α-rhombohedral elemental boron by r²SCAN → density 2.48 g/cc, decomposition energy (negative if stable) 0 meV per atom, atomisation energy per atom 6.19 eV atom⁻¹; vs experiment: B (phase not stated): cohesive energy 562.7 kJ/mol, or 5.832 eV per atom (atomisation enthalpy at 298 K); B (β, R-3m): density 2.34 g/cm³ (single crystal, 293 K)
Mg3Pd3SnSb2 (I-4m2) by r2SCAN, for the best-conducting or the mean polarisation → energy of the first plasmon for the polarisation of highest conductivity or averaged over polarisations 2.35 eV
ScInS2 (#194) by r²SCAN → V/N 22.5 Å3/atom
B11 TiAu (#129) by r²SCAN → ΔE_f -0.47 eV atom⁻¹
barium monoferrite (#53) by r2SCAN+U → V/N 15.5 Å3/atom; vs experiment: BaFe2O4 (Cmc21): volume 15.40 Å³/atom (diffraction)
Cs3Cu8Se6 (#12) by r²SCAN → ΔE_f -0.56 eV atom⁻¹
Ca2IrSi (#38) by r²SCAN → density 5.17 g/cc, atomisation energy per atom 4.63 eV atom⁻¹, total density of states (TDOS) at E_F 0.44 per eV per atom
Ga2Al3BN6 (P3m1) by r²SCAN → calculated smallest direct gap 3.477 eV
bismuth sulphide, ultrathin sheet, bilayer, 0° twist, S atop Bi by rev-vdW-DF2 → interlayer binding energy E_b of the two sheets 0.264 J/m2
distrontium nitride (#166) by PET-OMAD-S (machine-learned potential) → polycrystalline shear modulus in the Voigt-Reuss-Hill approximation 8.00 GPa, Hill Young's modulus E_H 20.43 GPa, c11 67.44 GPa, c12 29.30 GPa, c13 0.26 GPa, c33 9.38 GPa
Rb2TcBr6 (Fm-3m) by r²SCAN → net spin moment 0.00 μ_B/atom
HfWF3 (#47) by r²SCAN → net spin moment 0.00 μ_B/atom